DFT results

lanthanum palladium silicide La₂Pd₃Si₂ (C2/m, monoclinic) | r2SCAN meta-GGA (remark: metallic, and in good metals electrons carry most of the heat) | ratio of bulk modulus to shear modulus 2.73 | longitudinal wave speed c_L 4.32 km/s | shear-wave speed c_s 2.14 km/s | mean acoustic wave velocity 2.41 km/s | Θ_D 263 K | κ_min 0.65 W/(m·K)
rock salt-structured TaN(110) covered by Sn(100) | r²SCAN+rVV10 | interfacial distance 2.12 Å
MnRhIrPt intermetallic (Pmmm, orthorhombic) | r2SCAN meta-GGA | Mn 3d PDOS per atom integrated over occupied states 5.5 | manganese 3d band centre (filled states only, Fermi level at zero) -2.86 eV | Rh 4d PDOS per atom integrated over occupied states 8.3 | rhodium 4d band centre (filled states only, Fermi level at zero) -2.81 eV | Ir 5d PDOS per atom integrated over occupied states 8.0 | iridium 5d band centre (filled states only, Fermi level at zero) -3.08 eV
NbZn₁₂ intermetallic (I4/mmm, tetragonal) | r2SCAN meta-GGA | 11 component of the elastic stiffness tensor in Voigt notation 225 GPa | 12 component of the elastic stiffness tensor in Voigt notation 51.8 GPa | 13 component of the elastic stiffness tensor in Voigt notation 75.1 GPa | 33 component of the elastic stiffness tensor in Voigt notation 167 GPa | 44 component of the elastic stiffness tensor in Voigt notation 69.7 GPa | 66 component of the elastic stiffness tensor in Voigt notation 50.2 GPa
InTeI (P2₁/c, monoclinic) | r²SCAN+rVV10 | minimum indium–iodine bond distance d_min 2.74 Å | minimum indium–tellurium bond distance d_min 2.80 Å
mercury telluride HgTe (P-3m1, trigonal) | r²SCAN+rVV10 | volume per atom 34 Å^3/atom [observed: HgTe (F-43m): volume = 33.85 Å³/atom (diffraction)]
cesium sodium vanadium chloride Cs₂NaVCl₆ (Fm-3m, cubic) | r²SCAN+U+rVV10 and HSE06 | total (electronic + ionic) dielectric constant 6
rubidium sodium manganese hydride Rb₂NaMnH₆ (P-3m1, trigonal) | HSE06 hybrid DFT | magnetization M 0.2 μB per atom
calcium iron phosphide CaFe₅P₃ (Cmcm, orthorhombic) | r2SCAN meta-GGA | average Bader charge of Ca 1.42 e | average Bader charge of Fe 0.37 e | average Bader charge of P -1.09 e
MoP2O7 (P21/c) | r²SCAN+U | E_above_hull 5 meV per atom | ρ_calc 3.24 g/cm^3
ScIrGa₄ intermetallic (Cmcm, orthorhombic) | r2SCAN meta-GGA | formation energy -0.6 eV atom⁻¹
MgAgAu intermetallic (Imm2, orthorhombic) | r2SCAN meta-GGA | worst-axis resistivity scaling figure of merit ρ_0 × λ 9.88 ×10⁻¹⁶ Ω m²